r2SCAN meta-GGA gives trigonal Ba$_3$CaRu$_2$O$_9$ (space group P$\bar{3}$m1) an average linear thermal expansivity at T = 300 K of 10.3 ppm/°C, an average linear CTE (300–1000 K) of 11.6 ppm/°C, a coefficient of thermal expansion at 300 K in the full quasiharmonic approximation of 10.9 ppm/°C, a thermodynamic Gruneisen parameter (300 K) of 1.64, a thermal pressure slope α$_V$·K$_T$ at 300 K of 3.9 MPa/K and a zero-point volume expansion of 0.71 % of volume.
r2SCAN meta-GGA gives Ca2Zr7O16 (space group R-3) an average linear thermal expansivity at T = 300 K of 8.1 ppm/°C, an average linear CTE (300–1000 K) of 9.4 ppm/°C, a coefficient of thermal expansion at 300 K in the full quasiharmonic approximation of 8.4 ppm/°C, a thermodynamic Gruneisen parameter (300 K) of 1.71, a thermal pressure slope α$_V$·K$_T$ at 300 K of 4.4 MPa/K and a zero-point volume expansion of 0.68 % of volume.
Measurements on ScAl3 (Pm-3m) find a linear thermal expansion coefficient of 16 10⁻⁶/K (polycrystal, 298 to 1173 K, push-rod dilatometry). r2SCAN meta-GGA gives L12 scandium trialuminide an average linear thermal expansivity at T = 300 K of 12.3 ppm/°C, an average linear CTE (300–1000 K) of 13.5 ppm/°C, a coefficient of thermal expansion at 300 K in the full quasiharmonic approximation of 12.9 ppm/°C, an electronic contribution to the CTE of 0.1 ppm/°C, a thermodynamic Gruneisen parameter (300 K) of 1.56 and a thermal pressure slope α$_V$·K$_T$ at 300 K of 3.4 MPa/K.
r2SCAN meta-GGA predicts that rhombohedral ordered Ga$_{1.5}$Al$_{0.5}$O$_3$ (space group R$\bar{3}$) has an average linear thermal expansivity at T = 300 K of 6.6 ppm/°C, an average linear CTE (300–1000 K) of 8.3 ppm/°C, a coefficient of thermal expansion at 300 K in the full quasiharmonic approximation of 6.8 ppm/°C, a thermodynamic Gruneisen parameter (300 K) of 1.46, a thermal pressure slope α$_V$·K$_T$ at 300 K of 4.6 MPa/K and a zero-point volume expansion of 0.82 % of volume.
r2SCAN+U predicts that Ca2CoWO6 (space group P21/c) has an average linear thermal expansivity at T = 300 K of 9.6 ppm/°C, an average linear CTE (300–1000 K) of 10.9 ppm/°C, a coefficient of thermal expansion at 300 K in the full quasiharmonic approximation of 10.0 ppm/°C, a thermodynamic Gruneisen parameter (300 K) of 1.56, a thermal pressure slope α$_V$·K$_T$ at 300 K of 4.3 MPa/K and a zero-point volume expansion of 0.76 % of volume.
When Mn3C (Pnma) is measured, the linear thermal expansion coefficient is 7 10⁻⁶/K. r2SCAN meta-GGA predicts that orthorhombic Mn$_3$C (trimanganese carbide) (space group Pnma) has an average linear thermal expansivity at T = 300 K of 11.8 ppm/°C, an average linear CTE (300–1000 K) of 12.7 ppm/°C, a coefficient of thermal expansion at 300 K in the full quasiharmonic approximation of 12.3 ppm/°C, an electronic contribution to the CTE of -0.4 ppm/°C, a thermodynamic Gruneisen parameter (300 K) of 1.13 and a thermal pressure slope α$_V$·K$_T$ at 300 K of 3.8 MPa/K.
When MgWO4 (P2/c) is measured, the linear thermal expansion coefficient is 8.26 10⁻⁶/K (along b, 303 to 873 K, high-temperature powder XRD). r2SCAN meta-GGA predicts that huanzalaite (magnesium tungstate) has an average linear thermal expansivity at T = 300 K of 7.5 ppm/°C, an average linear CTE (300–1000 K) of 9.0 ppm/°C, a coefficient of thermal expansion at 300 K in the full quasiharmonic approximation of 7.7 ppm/°C, a thermodynamic Gruneisen parameter (300 K) of 1.19, a thermal pressure slope α$_V$·K$_T$ at 300 K of 3.2 MPa/K and a zero-point volume expansion of 0.78 % of volume.
r2SCAN meta-GGA predicts that monoclinic GdNbO$_4$ (gadolinium niobate) (space group C2/c) has an average linear thermal expansivity at T = 300 K of 10.9 ppm/°C, a thermodynamic Gruneisen parameter (300 K) of 1.75, a thermal pressure slope α$_V$·K$_T$ at 300 K of 4.4 MPa/K, a zero-point volume expansion of 0.65 % of volume, a volume V at T = 300 K of 12.86 Å³ per atom and a crystal density (300 K) of 6.76 g/cm3.
When HfSiO4 (I41/amd) is measured, the linear thermal expansion coefficient is 3.6 10⁻⁶/K (298 to 1573 K, XRD). r2SCAN meta-GGA predicts that hafnon (hafnium silicate) has an average linear thermal expansivity at T = 300 K of 2.8 ppm/°C, an average linear CTE (300–1000 K) of 3.9 ppm/°C, a coefficient of thermal expansion at 300 K in the full quasiharmonic approximation of 2.9 ppm/°C, a thermodynamic Gruneisen parameter (300 K) of 0.76, a thermal pressure slope α$_V$·K$_T$ at 300 K of 1.9 MPa/K and a zero-point volume expansion of 0.55 % of volume.
Experimentally, ZrSi2 (Cmcm) has a linear thermal expansion coefficient of 8.6 10⁻⁶/K (rhombic). r2SCAN meta-GGA gives C49 zirconium disilicide an average linear thermal expansivity at T = 300 K of 8.5 ppm/°C, an average linear CTE (300–1000 K) of 9.4 ppm/°C, a coefficient of thermal expansion at 300 K in the full quasiharmonic approximation of 8.8 ppm/°C, an electronic contribution to the CTE of 0.1 ppm/°C, a thermodynamic Gruneisen parameter (300 K) of 1.48 and a thermal pressure slope α$_V$·K$_T$ at 300 K of 3.2 MPa/K.